DFT results

r2SCAN+rVV10 gives rhombohedral RbBiSe2 in R-3m, rhombohedral a static dielectric constant ε0 of 35.3.

Experimentally, PbI2 (P-3m1) has a static permittivity of 20.8 (at 0.5 to 1 MHz). PBE+D3(BJ) gives 2H-PbI2 a static dielectric constant ε0 of 16.6.

r2SCAN+rVV10 predicts that monoclinic VO2(OH) in Cc, monoclinic has a static dielectric constant ε0 of 28.6.

r²SCAN gives Na3LiBe2F8 in C2/c a static dielectric constant ε0 of 8.2.

GGA-PBE predicts that Zn2SSe in P-4m2 (+2% biaxial strain in the (001) plane) has a static dielectric constant ε0 of 10.4.

r²SCAN gives monoclinic Ca2SbO3(OH)3 in Cm, monoclinic a static dielectric constant ε0 of 7.2.

GGA-PBEsol gives trigonal K2TiF6 in P-3m1, trigonal (+4.5% shear strain between [11-20] and [1-100]) a static dielectric constant ε0 of 10.0.

r2SCAN+rVV10 predicts that monoclinic RbAuP in C2/m, monoclinic has a static dielectric constant ε0 of 10.9.

GGA-PBEsol gives rhombohedral AlGaMgO4 in R3m, rhombohedral (at 6 GPa) a static dielectric constant ε0 of 11.8.

When Zr0.5Ti0.5O2 (ordered (low-temperature form)) is measured, the static permittivity is 39.7 (ceramic, at 8.5 GHz, 96% dense, slow cooled, cation-ordered). r²SCAN predicts that monoclinic ordered Zr0.5Ti0.5O2 in P2/c, monoclinic has a static dielectric constant ε0 of 28.7.

GGA-PBEsol gives trigonal SnSi2C3 in P3m1, trigonal a static dielectric constant ε0 of 11.5.

In experiments on Ba(N3)2 (P21/m), the static permittivity is 7.7. HSE predicts that monoclinic Ba(N3)2 in C2/m, monoclinic has a static dielectric constant ε0 of 7.1.

r²SCAN predicts that orthorhombic InHI2 in Immm, orthorhombic has a static dielectric constant ε0 of 15.5.

r²SCAN gives tetragonal ordered Cd0.2Zn0.8Se in I-4m2, tetragonal a static dielectric constant ε0 of 9.7.

r2SCAN+rVV10 predicts that orthorhombic MgCdSi2As4 in P222_1, orthorhombic has a static dielectric constant ε0 of 12.1.

r²SCAN predicts that NaLiB12C2 in Pm has a static dielectric constant ε0 of 8.0.

r²SCAN predicts that monoclinic K3Bi2(AsO4)3 in C2/c, monoclinic has a static dielectric constant ε0 of 14.2.

r²SCAN predicts that Y2O2(SO4) in C2/c has a static dielectric constant ε0 of 13.2.

In experiments on GaPO4 (alpha-quartz type, P3121), the static permittivity is 6.6 (single crystal, along c, 298 K, unclamped, at 1 kHz). r²SCAN gives tetragonal GaPO4 in I-4, tetragonal a static dielectric constant ε0 of 4.4.

GGA-PBEsol gives LiCuS in F-43m (remark: doubtful) a static dielectric constant ε0 of 11.4.

GGA-PBEsol predicts that rhombohedral Mg2GeSiO6 in R3, rhombohedral has a static dielectric constant ε0 of 10.4.

r2SCAN+rVV10 gives rhombohedral Li2Si4O9 in R-3, rhombohedral a static dielectric constant ε0 of 4.3.

r2SCAN+rVV10 gives orthorhombic Cs2AlBS4 in Fddd, orthorhombic a static dielectric constant ε0 of 8.4.

r2SCAN+rVV10 gives monoclinic BeP2O6 in C2/m, monoclinic a static dielectric constant ε0 of 3.6.

r²SCAN predicts that rhombohedral Zn2ScSbO6 in R3, rhombohedral has a static dielectric constant ε0 of 18.5.

GGA-PBE predicts that K2LiSb in Cmcm (remark: doubtful) has a static dielectric constant ε0 of 12.5.

In the lab, CeO2 (Fm-3m) shows a static permittivity of 23 (microwave dielectric resonator). GGA-PBEsol predicts that ceria (CeO2) in Fm-3m, cubic has a static dielectric constant ε0 of 28.2.

LDA gives Mg3ZnO4 in P4/mmm (-3% uniaxial strain along [001]) a static dielectric constant ε0 of 12.1.

As measured, unstrained BP (zincblende, F-43m) has a static permittivity of 11 (300 K). GGA-PBEsol gives cubic BP in F-43m, cubic (on the lattice of BAs) a static dielectric constant ε0 of 9.5.

As measured, MgSiO3 (phase not stated) has a static permittivity of 6 (ceramic, at 1 MHz). r²SCAN predicts that high-temperature clinoenstatite (MgSiO3) in C2/c, monoclinic has a static dielectric constant ε0 of 6.5.

r²SCAN predicts that monoclinic NbON in C2/m, monoclinic has a static dielectric constant ε0 of 55.0.

r²SCAN predicts that CaZn2P2 in P-3m1 has a static dielectric constant ε0 of 17.5.